Computed values

Task: estimate the r2SCAN result for hexagonal close-packed zinc (remark: metallic, and in good metals electrons carry most of the heat).
Answer: electronic thermal conductivity by Wiedemann Franz at 300 K 120 W/(m K), bulk over shear modulus 1.80, longitudinal sound speed 4.29 km/s, transverse sound speed 2.42 km/s, mean sound speed 2.69 km/s, Debye temperature 330 K and minimum lattice thermal conductivity 0.86 W/(m K)
As measured, Zn (P63/mmc) has a longitudinal speed of sound of 4187 m/s, or 4.187 km/s (293 K), a transverse speed of sound of 2421 m/s (293 K, rolled), a mean speed of sound of 2.708 km/s (Debye average of CRC Handbook measured speeds) and a Debye temperature of 305 K (from elastic constants, from sound speed).

Q: What does r2SCAN give for intermetallic TaNi4Pt (space group F-43m)?
A: The log moment slope with log volume is 3.21 and the hydrostatic bulk modulus is 259 GPa.

Q: What does r2SCAN+rVV10 give for a SiH/HfNBr heterobilayer?
A: The binding energy is 8.83 meV/Å², the spacing is 2.688 Å and the interface dipole is 0.041 eV.

Task: estimate the r2SCAN result for lanthanum silver silicide (La3Ag4Si2) (space group C2/m).
Answer: width of hyperbolic range 0.00 eV and mean interband ε2 from 800 to 2500 nm 28

Task: estimate the HSE06 result for N at an interstitial site in amorphous La40O60 (average over sites) (remark: this method missed its lab check; a learned potential made the glass).
Answer: vertical level above valence band (charge -2 to -1) 0.71 eV, vertical level below conduction band (charge -2 to -1) 4.07 eV, vertical level above valence band (charge -2 to -3) 3.68 eV, vertical level below conduction band (charge -2 to -3) 1.10 eV, vertical level above valence band (charge -3 to -2) 1.32 eV and vertical level below conduction band (charge -3 to -2) 3.46 eV

Q: What does r2SCAN give for lanthanum gold sulfide (La2AuS4) (space group P21/c)?
A: The mean electron effective mass is 1.10 m_e.

Q: What does r2SCAN+U give for Na3TiCl6 (sodium hexachlorotitanate(III)) (space group P21/c)?
A: The effective density of valence states at 300 K is 5.7e+20 per cm³, the distance to the next valence band of its spin is 0.00 eV and the distance to the valence top of the other spin is 1.73 eV.

Q: What does r2SCAN give for indium bismuth antimonide (In4BiSb3) (space group P-43m)?
A: The density is 5.954 g/cm³, the mean distance to the nearest neighbour is 2.854 Å, the lattice constant a is 6.606 Å, the mean distance from Sb to its 4 nearest neighbours is 2.848 Å and the mean distance from Bi to its 4 nearest neighbours is 2.898 Å.

Task: estimate the r2SCAN+rVV10 result for barium europium mercury telluride (BaEuHgTe3) (space group Cmcm).
Answer: mean Bader charge (Ba) 1.42 e, mean Bader charge (Eu) 1.42 e, mean Bader charge (Hg) -0.02 e and mean Bader charge (Te) -0.94 e

Q: What does r2SCAN0 give for sodium antimonide (NaSb) (space group P21/c)?
A: The calculated least direct gap is 1.89 eV.
Experimentally, NaSb (P21/c) has a band gap of 0.8 eV (monoclinic, approximate).

Q: What does r2SCAN+U shifted to the HSE06 gap give for FeInF3 (space group I4/mcm)?
A: The refractive index at long wavelengths is 1.92, the electronic permittivity is 3.67, the refractive index at 589 nm is 1.99, the birefringence at long wavelengths is 0.011, the birefringence at 589 nm is 0.016 and the Abbe number is 16.

Q: What does HSE06 give for C5H6NO7V3 (space group P21)?
A: The calculated least direct gap is 3.05 eV.

Q: What does r2SCAN give for potassium palladium hydride (K3PdH5) (space group P4/mbm)?
A: The rms displacement along one axis at 298 K (K) is 0.171 Å, the rms displacement along one axis at 298 K (Pd) is 0.132 Å and the rms displacement along one axis at 298 K (H) is 0.228 Å.

Q: What does PET-MAD-S 1.6 (machine-learned potential) give for Sn2HfGeP4 (space group Cm) (remark: without LO-TO splitting)?
A: The highest zone-center phonon frequency is 408 cm-1.

Q: What does r2SCAN give for Li4Ca2MgSi2N6 (space group C2/m)?
A: The electrons per atom (filled shells, Si 3p) is 1.1, the band centre from the valence band top (filled shells, Si 3p) is -3.72 eV, the electrons per atom (filled shells, N 2p) is 4.7 and the band centre from the valence band top (filled shells, N 2p) is -2.01 eV.

Task: estimate the r2SCAN+rVV10 result for a neutral Co vacancy in Ta2Co2AlSb (space group I-42d) (24-atom cell, from the pure elements) (remark: doubtful: it includes the strain energy of another functional's geometry).
Answer: formation energy 3.42 eV

Q: What does r2SCAN+rVV10 give for manganese vanadium oxide (Mn2V3O8) (space group C2/m)?
A: The spin polarisation near the Fermi level is 98.27 % and the largest spin moment on one atom is 4.223 μB.

Q: What does r2SCAN+rVV10 give for C15H12ClNO5 (space group P-1)?
A: The mean Bader charge (C) is 0.19 e, the mean Bader charge (H) is 0.13 e, the mean Bader charge (O) is -0.93 e, the mean Bader charge (N) is 0.39 e and the mean Bader charge (Cl) is -0.18 e.

Q: What does r2SCAN give for LaNi3Al2 (space group P6/mmm)?
A: The colour CIELAB (L*) is 73, the colour CIELAB (a*) is 10, the colour CIELAB (b*) is 0.00 and the colour CIELAB (C*) is 10.

Task: estimate the r2SCAN result for calcium aluminum nitride (Ca6Al2N) (space group I4/mmm).
Answer: absorption of a small sphere in water (400 to 700 nm) 24 μm²/μm³ and absorption of a small sphere in water (700 to 1350 nm) 9.3 μm²/μm³

Task: estimate the r2SCAN result for SrCa5HfO8 (space group Immm).
Answer: bulk modulus 107 GPa

Task: estimate the r2SCAN result for interstitial B (B_i) diffusion in fluorite-type calcium fluoride (-1 charge state, unpaired electrons: 2).
Answer: migration barrier (in all three dimensions) 1.06 eV

Q: What does r2SCAN give for intermetallic Cr3Ru (space group P4/mmm)?
A: The field gradient Vzz (Ru) is -0.23 ×10²¹ V/m², the field gradient's asymmetry (Ru) is 0.00, the quadrupole coupling size (Ru) is 2.60 MHz and the highest NQR line (Ru) is 0.781 MHz.

Task: estimate the r2SCAN and r2SCAN+rVV10 result for Ag2SiTe3 (space group Cmc21) (remark: signs depend on the cell's orientation).
Answer: Pockels coefficient (r33) -8.59 pm/V, Pockels coefficient (r51) 5.11 pm/V, Pockels coefficient (r13) 5.03 pm/V, Pockels coefficient (r23) 4.66 pm/V and Pockels coefficient (r42) 4.27 pm/V

Task: estimate the r2SCAN+rVV10 result for InSiS3 (space group P-31m) (absolute temperature 300 K).
Answer: lattice thermal conductivity (a) 6.9 W/(m K), lattice thermal conductivity (b) 6.9 W/(m K) and lattice thermal conductivity (c) 2.1 W/(m K)

Task: estimate the r2SCAN result for zirconium arsenide (Zr2As) (space group P-62m).
Answer: nearest neighbours (Zr–As) 2.68 Å

Task: estimate the r2SCAN result for a (110)-oriented surface of MgCu2SiS2Se2 (space group Fmm2) (5.5 Å thick film).
Answer: surface energy 0.56 J/m2

Task: estimate the LDA result for intermetallic ZrNbRe2 (space group P4/mmm) ([100], [001] shear strain component = +3.38%).
Answer: lowest optical phonon at the zone centre (negative if imaginary) 128.2 cm⁻¹

Task: estimate the r2SCAN+rVV10 with HSE06 band edges result for the Pt(111)/WSe2(0001) interface (remark: this method failed a lab check: a barrier's change between two metals on one substrate).
Answer: electron barrier 0.879 eV and hole barrier 0.537 eV

Task: estimate the r2SCAN+rVV10 shifted to the HSE06 gap result for rubidium thallium zinc bromide (RbTl2ZnBr5) (space group I4/mcm).
Answer: refractive index at 589 nm (across c) 2.13 and refractive index at 589 nm (along c) 2.09

Q: What does r2SCAN+U shifted to the HSE06 gap give for lead vanadium oxide (PbV6O11) (space group Cc)?
A: The calculated onset above band gap is 0.08 eV, the onset of direct absorption at 10 per μm is 1.86 eV, the direct absorption at 589 nm is 17 per μm and the efficiency of an ideal solar cell 0.5 μm thick by direct absorption is 27.2 %.

Q: What does r2SCAN+rVV10 give for NbIr3(100) grown on CaF2(111), fit 3 (remark: this method failed a lab check: work of separation)?
A: The work of separation is 0.823 J/m².